pyrite-type GeN₂ [Pa3̄], Ag(Ge) center, 1 in 16 by mBJ -> theoretical maximum gap around the Fermi energy 1.913 eV, theoretical gap between the highest occupied and lowest unoccupied levels 0.000 eV
C40 VSi2 [P6222], +2.4% uniaxial strain along [11-20] by GGA-PBEsol -> V/N 12.7 Å^3/atom [measured: unstrained VSi2 (P6422): volume = 12.82 Å³/atom (diffraction)]